tetragonal BaCa4Cd (P4/mmm), biaxially strained by +3% in the (001) plane, cell otherwise fixed
functional: HSEsol
min. optical phonon freq. at Γ (imag. as negative): 38.92 1/cm

α-trimagnesium dibismuthide (P-3m1), Co_Mg center, Wyckoff 2d, x = 1/3, y = 2/3, z = 0.37, chemical potentials most favourable to this defect
functional: r²SCAN+rVV10 with HSE06 band edges
defect formation energy at the valence band maximum (q = +1): 1.91 eV
defect formation energy at the valence band maximum (q = 0): 1.36 eV
defect formation energy at the valence band maximum (q = -1): 1.56 eV

orthorhombic ordered Ba0.625Sr0.375 (Pmm2)
functional: DFT-r2SCAN
occupation n_5p per Ba atom: 6.0
band center ε_5p − E_F of occupied Ba states: -14.66 eV

monoclinic NaCePu2S4 (P2/m)
functional: DFT-r2SCAN
EFG V_zz (Na): -0.10 ×10²¹ V/m²
(V_xx − V_yy)/V_zz at the Na site: 0.98
abs(C_Q) for Na: 0.240 MHz
highest Na NQR frequency: 0.138 MHz

Cs5K3Cl8 (R-3m)
functional: r²SCAN+rVV10
occupation n_5p per Cs atom: 6.0
VBM-referenced center of mass of the occupied Cs 5p partial DOS: -5.95 eV
occupation n_3p per K atom: 6.0
VBM-referenced center of mass of the occupied K 3p partial DOS: -11.10 eV
occupation n_3p per Cl atom: 5.8
VBM-referenced center of mass of the occupied Cl 3p partial DOS: -0.45 eV

tetragonal Rb3SiF7 (P4/mbm)
functional: DFT-r2SCAN
energy above the convex hull: 0.0 meV atom⁻¹
E_coh: 4.51 eV per atom
crystallographic density D_x: 3.84 g/cm^3

triclinic Ta3NbAu (P-1)
functional: DFT-r2SCAN
atomic volume: 17.8 Å^3/atom

orthorhombic La2MnRhSi4 (Amm2)
functional: DFT-r2SCAN
remark: metallic, and in good metals electrons carry most of the heat
Pugh's ductility index (B/G): 1.62
longitudinal elastic wave velocity (v_l): 5.68 km/s
shear wave velocity: 3.31 km/s
average sound speed v_avg: 3.67 km/s
Debye characteristic temperature: 408 K
minimum lattice thermal conductivity: 0.96 W/(m K)

8H-ZnS (P63mc), +0.8% biaxial strain in the (11-20) plane
functional: MACE-MPA-0 (machine-learned potential)
atomic volume: 20.4 Å^3/atom
experimental value: unstrained ZnS (8-layer polytype, P63mc): volume = 19.71 Å³/atom (diffraction)

orthorhombic HfZrTiIr (Imm2)
functional: DFT-r2SCAN
DOS(E_F): 0.75 per eV per atom

tetragonal Co2PdSi2 (P4/mbm), (100) biaxial strain, ε = -1.2%
functional: DFT-PBEsol
DOS near E_F (about ±0.2 eV): 0.529 states/eV per atom
energy relative to the unstrained structure: 4.149 meV atom⁻¹
average in-plane normal stress (+ tensile, − compressive): -4.953 GPa

2H-tin(IV) sulfide (P-3m1), biaxially strained by +1.6% in the (10-10) plane, cell otherwise fixed
functional: BEEF-vdW
min. optical phonon freq. at Γ (imag. as negative): 180.1 1/cm

Ni4CuGa (C2/m)
functional: DFT-r2SCAN
first-neighbor distance r(Ni–Cu): 2.47 angstrom
first-neighbor distance r(Ni–Ga): 2.47 angstrom
shortest Ni–Ni distance: 2.47 angstrom

tetragonal W2MnPtNi2 (P4mm), (100) biaxial strain, ε = +1.6%
functional: DFT-PBEsol
total magnetic moment per atom: 0.00 Bohr magnetons per atom

AuPb2/c-BN(001)
functional: DFT-r2SCAN
γ_int: 5.07 J/m^2

rhombohedral CdInAsS (R3m), V_Cd center
functional: DFT-HSE06
remark: further charges may be stable
(−/2−) CTL above the VBM: 0.48 eV
(−/2−) CTL below the CBM: 0.44 eV

triclinic Hf3SnO8 (P-1)
functional: DFT-r2SCAN
crystallographic density D_x: 9.31 g/cm^3
formation energy with respect to competing phases: 41 meV atom⁻¹
E_coh: 7.03 eV per atom

tetragonal FeCo (P4mm)
functional: DFT-r2SCAN
ε″ (interband, 0.5 eV): 36
ε″ (interband, 0.75 eV): 24
ε″ (interband, 1 eV): 24
ε″ (interband, 1.25 eV): 16
ε″ (interband, 1.5 eV): 17
ε″ (interband, 2 eV): 16

CoNiSn6 (C2/m)
functional: DFT-r2SCAN
first-neighbor distance r(Co–Sn): 2.60 angstrom
first-neighbor distance r(Ni–Sn): 2.61 angstrom

saltonseaite (K3NaMnCl6) (R-3c)
functional: r²SCAN+U+rVV10
elastic stiffness constant C11: 41.1 GPa
elastic stiffness constant C12: 15.2 GPa
elastic stiffness constant C13: 12.6 GPa
elastic stiffness constant C33: 48.0 GPa
elastic stiffness constant C44: 13.4 GPa
elastic stiffness constant C14: 0.1 GPa

TiYZrOx glass (Ti:Y:Zr = 39:35:26)
functional: r²SCAN+rVV10
remark: a learned potential made the glass; this method failed its lab check; its conductivities tend to be low
thermal conductivity at 300 K from Allen-Feldman theory: 1.01 W/(m K)
heat diffusivity at 300 K: 0.402 mm²/s

V4In2CO (P-3m1)
functional: DFT-PBEsol
min. optical phonon freq. at Γ (imag. as negative): 68.05 1/cm
basal-plane ρ_e-ph at 300 K: 57.75 uOhm cm
ρ_ph(300 K) along c: 64.94 uOhm cm
e-ph coupling constant: 0.634
electronic MFP λ_e (T = 300 K): 3.788 nm

K2Tm(CO3)(PO4) (P21/m)
functional: DFT-HSE06
remark: 4f levels left out
computed band gap: 6.29 eV

NiCu3 (I4/mmm)
functional: PET-OMat-S (machine-learned potential)
atomic volume: 11.5 Å^3/atom

monoclinic RuAsTe (P21/c)
functional: DFT-HSE06
computed direct band gap: 1.85 eV
computed band gap including spin-orbit coupling: 1.60 eV
computed direct band gap with SOC: 1.83 eV

triclinic MgCo3O(PO4)3 (P-1)
functional: r²SCAN+U shifted to the HSE06 gap
n(0): 2.01
high-frequency dielectric constant: 4.03
index of refraction n for 589 nm light: 2.22
Δn (long-wavelength limit): 0.138
optical anisotropy Δn (589 nm): 0.274
optical absorption edge at 1 μm⁻¹ (direct transitions only): 2.35 eV

tetragonal caesium tetrafluoroaluminate (CsAlF4) (P4/mbm)
functional: r²SCAN+rVV10
E_form: -3.70 eV per atom

monoclinic RbK2NpF6 (P21/c)
functional: DFT-HSE06
computed direct band gap: 2.40 eV

cubic CuPt2Se4 (Fd-3m)
functional: DFT-r2SCAN
DOS(E_F): 0.58 per eV per atom

monoclinic BaPdBr5 (C2/c)
functional: r²SCAN+rVV10
atomic volume: 29.1 Å^3/atom

orthorhombic TiPdAu (Cmmm), superlattice with a 1 + 1 repeat
functional: SevenNet-0 (machine-learned potential)
E_form: -0.55 eV per atom

SnTe3 (Cmcm)
functional: r²SCAN+rVV10
orbital-resolved DOS at E_F for Sn 5s (eV⁻¹ per Sn atom): 0.20
orbital-resolved DOS at E_F for Sn 5p (eV⁻¹ per Sn atom): 0.16
orbital-resolved DOS at E_F for Te 5s (eV⁻¹ per Te atom): 0.030
orbital-resolved DOS at E_F for Te 5p (eV⁻¹ per Te atom): 0.62